1. Ba2ScO4 (space group I4/mmm), (001) surface, 13.2-Å-thick slab: OFR2 WF 4.03 eV
2. SrCoF4 (space group I4/mcm): r2SCAN+U magnetization M 0.00 μ_B/atom
3. SrLaO4 (space group Cm), (100) in-plane biaxial strain of +0.75%: PET-OMat-S (machine-learned potential) lowest zone-centre optic mode frequency (negative when imaginary) 96.87 1/cm
4. K4HgPu3O12 (space group Im-3m): r²SCAN magnetization M 0.30 μ_B/atom
5. La2TiO5 (space group Pnma), holes: r2SCAN + spin-orbit coupling Seebeck coefficient at 300 K and a carrier concentration of 1e+18 cm⁻³ 717 uV/K, Seebeck coefficient at 300 K and a carrier concentration of 1e+19 cm⁻³ 518 uV/K, Seebeck coefficient at 300 K and a carrier concentration of 1e+20 cm⁻³ 320 uV/K, Seebeck coefficient at 300 K and a carrier concentration of 1e+21 cm⁻³ 123 uV/K
6. CaZr2TeO8 (space group Cmmm), point defect Te_Zr: r2SCAN with HSE06 band edges (remark: further charges may be stable) luminescence band width at 300 K for capture of an electron by the defect with charge +1 0.69 eV
7. L10 FeNi (space group P4/mmm): WC magnetization M 1.56 μ_B/atom; vs experiment: Fe0.5Ni0.5 (alloy, Fm-3m): saturation moment per atom = 1.65 μB (magnetisation)
8. YScO3 (space group Pnma), at 600 K: r²SCAN lattice thermal conductivity κ_L 2.1 W m-1 K-1, κ_L (isotopically pure) 2.1 W m-1 K-1, lattice contribution to the thermal conductivity with 100 nm grains 1.9 W m-1 K-1, phonon thermal diffusivity 0.65 mm²/s, heat capacity at constant volume (C_v) 3.17 MJ/(m³ K), heat-capacity-weighted phonon–phonon linewidth in per cent of frequency 7.6
9. SrIrGe2 (space group Cmcm): r²SCAN plasma frequency ω_p 4.34 eV, root-mean-square Fermi velocity 6.17 ×10⁵ m/s, product of resistivity and mean free path 16.9 ×10⁻¹⁶ Ω m², lowest plasma frequency ω_p 3.21 eV, highest plasma frequency ω_p in any direction 5.26 eV, ρλ product along the best axis 11.8 ×10⁻¹⁶ Ω m²
10. Ca8NiZn2 (space group C2/m): r²SCAN elastic stiffness constant C11 24.2 GPa, elastic stiffness constant C12 20.0 GPa, elastic stiffness constant C13 19.6 GPa, elastic stiffness constant C22 34.1 GPa, elastic stiffness constant C23 15.5 GPa, elastic stiffness constant C33 27.6 GPa
11. film of cubic Au (110) on hexagonal YSi2 (10-10), lattice match 4: r2SCAN+rVV10 W_sep 2.72 J/m2, shortest interfacial contact distance 2.43 angstrom, work function difference (film minus the substrate) 0.462 eV
12. UO2Cl2 (space group Pnma): r²SCAN centroid of the U-projected phonon DOS 132 1/cm, centroid of the O-projected phonon DOS 413 1/cm, centroid of the Cl-projected phonon DOS 172 1/cm
13. K3Na3CoF8 (space group R-3m): HSE06 calculated min. direct gap 5.09 eV
14. BaPt3Ag2 (space group P6/mmm): r²SCAN EFG V_zz (Ba) 2.15 ×10²¹ V/m², quadrupole asymmetry parameter for barium 0.00, modulus of the barium nuclear quadrupole coupling e²Qq/h 12.3 MHz, highest Ba NQR frequency 6.13 MHz, EFG V_zz (Ag) -15.5 ×10²¹ V/m², quadrupole asymmetry parameter for silver 0.00
15. Ca4Ni3(CN)2C (space group C2/m): r²SCAN B_0 84 GPa
16. Sr2Ni4GeP3 (space group P4mm): r²SCAN absorption cross section per particle volume (C_abs/V) for a small sphere immersed in water, 400 to 700 nm 29 μm²/μm³, absorption cross section per particle volume (C_abs/V) for a small sphere immersed in water, 700 to 1350 nm 8.1 μm²/μm³